Crystal & Symmetry & Case & Functional & Remark & Result & expt. \\
\hline
Sm2Ti2O5S2 & I4/mmm & - & revPBE+D3 & 4f levels left out & theoretical minimum vertical gap between the valence and conduction bands 0.89 eV & band gap = 2.13 eV \\
Ca2Zn7Al & P-4m2 & - & r2SCAN meta-GGA & - & abs. cross section per particle volume (small sphere in water, 400–700 nm) 23 μm²/μm³; abs. cross section per particle volume (small sphere in water, 700–1350 nm) 3.8 μm²/μm³ & - \\
SnNb2O6 & C2/c & In on Sn's site, in the growth that favours it most & r2SCAN with HSE06 band edges & - & defect formation energy at mid-gap 1.01 eV & - \\
Fe2MnGa(112) slab & I4/mmm & Fe2MnGa termination above Fe2MnGa & r2SCAN meta-GGA & - & on-site magnetic moment μ of the outermost Mn atoms 3.79 μ_B; on-site magnetic moment μ of the outermost Fe atoms 2.79 μ_B & - \\